| Crystal | Space group | Functional | V/N [A^3/atom] | measured |
|---|---|---|---|---|
| CdS (cadmium(II) sulfide) | P6₃mc, no. 186 | SevenNet-l3i5 (machine-learned potential) | 26.2 | CdS (F-43m): volume 24.81 Å³/atom (diffraction) |
| Rb₇NaZn₂O₆ | P-1, no. 2 | r²SCAN | 21.1 | - |
| AuAsTe | Ima2, no. 46 | r2SCAN+rVV10 | 25.6 | - |
| alpha-germanium | - | B3LYP | 24.0 | volume 22.64 Å³/atom (298 K, diffraction) |
| NbS₂ (niobium disulphide) | R3m, no. 160 | r2SCAN+D3(BJ) | 19.1 | - |
| NbAsP | C2/m, no. 12 | PBEsol | 16.8 | - |
| Rb₃ClBr₂ | P-3m1, no. 164 | PBEsol | 38.3 | - |
| LiGaS₂ (lithium gallium sulfide) | P-4m2, no. 115 | PBEsol | 19.4 | LiGaS2 (Pna21): volume 19.90 Å³/atom (diffraction) |